Formula; Space group; System; Theory; Result; lab value
BaLaRh4; F-43m, #216; -; r²SCAN; bulk modulus 126 GPa; -
HgSnAs2; Cm, #8; -; r²SCAN; volume 28.9 Å³/atom; -
BiVO4 (bismuth vanadate); Pnna, #52; -; r²SCAN; volume 13.0 Å³/atom; BiVO4 (Pbcn): volume 13.44 Å³/atom (diffraction)
Sr3Ti2O5F4; I4/mmm; (101) surface, ending in half a plane of Sr over O; r²SCAN; surface energy 0.87 J/m2; -
BaS3; P-421m; Br on S's site, site 4e at 0.18 0.68 0.48; r²SCAN+rVV10 with HSE06 band edges; emission width at 300 K (electron capture at charge 0) 0.39 eV; -
TlAu(IO3)4; C2, #5; -; r²SCAN; "electrons per atom (filled shells, I 5p) 2.3; band centre from the valence band top (filled shells, I 5p) -5.22 eV; electrons per atom (filled shells, O 2p) 4.9; band centre from the valence band top (filled shells, O 2p) -2.63 eV"; -
MgPd6Pt; P4/mmm; -; r²SCAN; net moment 0.15 μB/atom; -
BaNi2HfO6; Pmna, #53; -; r²SCAN+U; volume 12.3 Å³/atom; -